Calculated properties

* Ba2Ni3O8 in C2/m: r2SCAN+U average Bader charge of Ba 1.60 e, average Bader charge of Ni 1.54 e, average Bader charge of O -0.98 e
* Cr3(PO4)2 (chromous phosphate) in P21/c: r2SCAN+U elastic tensor component C11 152 GPa, elastic tensor component C12 83.5 GPa, elastic tensor component C13 57.7 GPa, elastic tensor component C22 169 GPa, elastic tensor component C23 46.8 GPa, elastic tensor component C33 246 GPa
* Eu2BN2Br in R-3m: r2SCAN europium electric field gradient (V_zz) 19.6 ×10²¹ V/m², EFG asymmetry parameter η at the Eu site 0.00, magnitude of e²qQ/h at the Eu site 427 MHz, highest NQR transition frequency for Eu 128 MHz, boron electric field gradient (V_zz) -3.52 ×10²¹ V/m², EFG asymmetry parameter η at the B site 0.00
* Ac4Se3SCl4 in P-43m: r2SCAN average electron effective mass 0.67 m_e
* Ag3Cr(NH3)6(CN)6·2H2O in P-1: r2SCAN+rVV10 spin splitting between the valence band edges 0.00 eV, E_CBM(opposite spin) − E_CBM 0.00 eV
* Ag2CaGeCl6 in R3: HSE06 calculated smallest valence-to-conduction band gap at the same k-point 4.647 eV, harmonic mean of the directional hole effective masses 2.428 m_e
* rhombohedral barium titanium oxide, +1% [11-20] uniaxial strain: PET-OMat-S (machine-learned potential) volume 14 Å³ per atom; vs measured: unstrained BaTiO3 (R3m): volume = 12.85 Å³/atom (diffraction)
* Li2BeCl4 in Pmn21: r2SCAN0 calculated direct band gap 8.06 eV, calculated density 1.88 g/cm3
* Ti2ReHg in P4/mmm: r2SCAN imaginary part of the interband dielectric function at 3 eV 23, imaginary part of the interband dielectric function at 5 eV 13
* SrMg4Zn in Pmma: r2SCAN plasma frequency ω_p 4.37 eV, rms Fermi velocity ⟨v_F²⟩^(1/2) 6.35 ×10⁵ m/s, figure of merit ρ_0λ 17.6 ×10⁻¹⁶ Ω m², plasma frequency along the direction where it is lowest 3.06 eV, Drude plasma energy (maximum over directions) 5.20 eV, electrical resistivity times electron mean free path (ρ·λ) for transport along the best axis 13.1 ×10⁻¹⁶ Ω m²
* Au6Ag5 in Immm, in the Au6Cu5 lattice: r2SCAN density of states within about 0.4 eV of the Fermi energy 0.248 states/eV per atom
* ordered BeSnAs1.5P0.5 in C2: HSE06 + spin-orbit coupling σ/τ at zero doping and T = 600 K 2.2e-05 ×10¹⁸ per Ω m s, σ/τ at zero doping and T = 900 K 0.0027 ×10¹⁸ per Ω m s
* AgAl2S3I in Cm: PBEsol elastic Debye temperature θ_D 253.2 K
* AgZnPO4 (silver zinc phosphate) in P21/c, (010) face, ZnO2 termination above O: r2SCAN outward displacement of the outermost Zn atoms relative to the slab centre -0.43 angstrom
* Sc3Hf4TiN8 in R-3m: r2SCAN elastic tensor component C11 498 GPa, elastic tensor component C12 122 GPa, elastic tensor component C13 131 GPa, elastic tensor component C33 477 GPa, elastic tensor component C44 192 GPa, elastic tensor component C14 -12.1 GPa
* LaTiRh in P4/nmm: r2SCAN imaginary part of the interband dielectric function at 3 eV 15, imaginary part of the interband dielectric function at 5 eV 8.7
* Tm2Ru2O7 in Fd-3m: r2SCAN (remark: 4f levels left out) calculated direct band gap 0.33 eV
* PdAuSn4 in P21/c: r2SCAN real permittivity ε′ at 633 nm -14, absorptive part ε_2 of the complex permittivity for 633 nm light 32
* W5As4 in I4/m: r2SCAN density of states within about 0.2 eV of the Fermi energy 0.366 states/eV per atom
* BAs(110)/Si2CN4(100) junction: r2SCAN+rVV10 work of separation (WoS) 1.27 J/m^2, minimum distance across the interface d_min 1.56 angstrom, interface dipole potential 0.373 eV
* RbTlSnCl4 in I4mm: r2SCAN+rVV10 hole effective mass m_h* in the (001) plane 0.14 m_e
* MoP(0001)/BaSrTi2O6(100) [perovskite (110)] contact: r2SCAN+rVV10 with HSE06 band edges (remark: this method failed a lab check: a barrier's change between two metals on one substrate) n-type Schottky barrier 0.09 eV, p-type Schottky barrier 3.22 eV
* BiZnAlSe4 in P4/nnc, (101) face: r2SCAN+rVV10 E_surf 0.4 J/m^2
* P63/mmc Hf(0001) on Fm-3m Mg2Sn(111): r2SCAN+rVV10 minimum distance across the interface d_min 2.83 angstrom, interface dipole potential 1.62 eV
* InGa2P3 in C2/m: HSE06 volume 22 Å³ per atom
* La3Mn2N5 in Immm: r2SCAN bulk modulus divided by modulus of rigidity 1.69, longitudinal sound velocity v_L 6.25 km/s, shear-wave speed c_s 3.59 km/s, mean sound speed 3.99 km/s, Θ_D 486 K, κ_min 1.3 W/m·K
* Cs2CaYbAs2 in P-4m2: r2SCAN+rVV10 imaginary part of the interband dielectric function at 0.5 eV 0.71, imaginary part of the interband dielectric function at 0.75 eV 2.3, imaginary part of the interband dielectric function at 1 eV 3.2, imaginary part of the interband dielectric function at 1.25 eV 2.2, imaginary part of the interband dielectric function at 1.5 eV 1.2, imaginary part of the interband dielectric function at 2 eV 0.54
* Ni12B5As in Immm: r2SCAN L* value 81, redness (a*) -2, b* value 5, C* value in CIELAB color space 6
* ZrTi2InB in P4/mmm: r2SCAN plasma frequency ω_p 1.22 eV, rms Fermi velocity ⟨v_F²⟩^(1/2) 2.18 ×10⁵ m/s, figure of merit ρ_0λ 78.0 ×10⁻¹⁶ Ω m², plasma frequency along the direction where it is lowest 1.21 eV, Drude plasma energy (maximum over directions) 1.22 eV, electrical resistivity times electron mean free path (ρ·λ) for transport along the best axis 77.6 ×10⁻¹⁶ Ω m²
* V2Si in I4/mcm, in the Mo2Si lattice: PBEsol minimum optical phonon frequency ω_min at the Γ point (imaginary modes negative) 111.1 cm^-1
* Hf3RhPd2Al3 in P-62m: r2SCAN DOS at E_F with SOC 0.59 per eV per atom
* In8Sn in I4/mmm, (001) surface, 10.0 Å film: r2SCAN calculated energy gap 0.0 eV